vdW-DF2 gives gamma-indium(II) selenide (space group R3m) an average volume per atom of 33.8 A^3/atom.
DFT (PBEsol) gives Sr2TaNbO7 (space group Cm) (-4.5% (001) biaxial strain) an average volume per atom of 17.1 A^3/atom.
DFT (r2SCAN) predicts that La2C3 (dilanthanum tricarbide) (space group I-43d) has an average volume per atom of 17.2 A^3/atom. In the lab, it shows a volume of 17.14 Å³/atom (diffraction).
SevenNet-0 (machine-learned potential) gives W2AlC (space group P63/mmc) an average volume per atom of 13.4 A^3/atom.
DFT (r2SCAN) gives Ca4AuInPb2 (space group R-3m) an average volume per atom of 27.9 A^3/atom.
DFT (r2SCAN) predicts that Sc3PdGa3Si2 (space group P-62m) has an average volume per atom of 16.9 A^3/atom.
MACE-MPA-0 (machine-learned potential) gives Sr2Cu3O5 (space group Cmmm) (-1% (010) biaxial strain) an average volume per atom of 13.4 A^3/atom.
hybrid DFT (HSE06) gives CsIS3 (space group R3m) an average volume per atom of 35.7 A^3/atom.
r2SCAN+rVV10 gives NiBi2F8 (space group C2/m) (remark: not the ground state) an average volume per atom of 12.6 A^3/atom.
r2SCAN+rVV10 predicts that Tl3AcPu2Se6 (space group C2/m) has an average volume per atom of 31.2 A^3/atom.
DFT (r2SCAN) gives Y4PdS2 (space group Cmcm) an average volume per atom of 23.9 A^3/atom.
DFT (r2SCAN) predicts that RbTiTe2 (space group C2/c) has an average volume per atom of 39.7 A^3/atom.
DFT (PBEsol) predicts that CoPt3Fe4 (space group C2/m) has an average volume per atom of 12.9 A^3/atom.
HSE06+D3 predicts that SnONH (space group Pnma) has an average volume per atom of 10.1 A^3/atom.
PBEsol+D3(BJ) gives SiS2 (silicon(IV) sulfide) (space group I4/mcm) (remark: doubtful: it relaxed to a cell whose proportions differ from the given one's by over 8%) an average volume per atom of 23.4 A^3/atom. When SiS2 (I-42d) is measured, the volume is 21.34 Å³/atom (diffraction).
WC predicts that BaCuGaSn2 (space group I4mm) has an average volume per atom of 24.3 A^3/atom.
r2SCAN+rVV10 gives LiSnN (space group C2/m) an average volume per atom of 14.6 A^3/atom.
DFT (r2SCAN) gives Sc2TiIr5B2 (space group P4/mbm) an average volume per atom of 13.6 A^3/atom.
SevenNet-0 (machine-learned potential) gives LaFeSi (space group P4/nmm) (-3% biaxial strain in the (100) plane) an average volume per atom of 19.3 A^3/atom.
SevenNet-0 (machine-learned potential) gives Fe2Co3Mn (space group P4mm) an average volume per atom of 10.7 A^3/atom.
DFT (r2SCAN) gives orthorhombic K2Cd2(SO4)3 an average volume per atom of 14.1 A^3/atom. Experiment gives K2Cd2(SO4)3 (P212121) a volume of 14.04 Å³/atom (diffraction).
DFT (r2SCAN) predicts that LaPdAuGe2 (space group P4/nmm) has an average volume per atom of 20.1 A^3/atom.
r2SCAN+rVV10+SOC gives ScInS2 (space group P63/mmc) (-1% (10-10) biaxial strain) an average volume per atom of 21.8 A^3/atom.
DFT (r2SCAN) predicts that HfMnRh6 (space group P4/mmm) has an average volume per atom of 14.4 A^3/atom.
r2SCAN+rVV10 predicts that Mn3RuGaSb5 (space group P3m1) has an average volume per atom of 22.0 A^3/atom.
DFT (r2SCAN) gives V2RhPt3 (space group Pmm2) an average volume per atom of 14.2 A^3/atom.
DFT (r2SCAN) predicts that Mg4Pd4Pt5 (space group I4/m) has an average volume per atom of 15.3 A^3/atom.
r2SCAN+rVV10 predicts that HfNb3Se2 (space group C2/m) has an average volume per atom of 19.2 A^3/atom.
DFT (r2SCAN) gives Cs2RbIrO6 (space group Fm-3m) an average volume per atom of 19.4 A^3/atom.
DFT (r2SCAN) predicts that SrTiInSi2 (space group P21/m) has an average volume per atom of 21.6 A^3/atom.
DFT (r2SCAN) predicts that MgHf2Co2CuSb3 (space group P3m1) has an average volume per atom of 18.7 A^3/atom.
r2SCAN+D4 predicts that B6P3AsSb2 (space group P3m1) has an average volume per atom of 14.0 A^3/atom.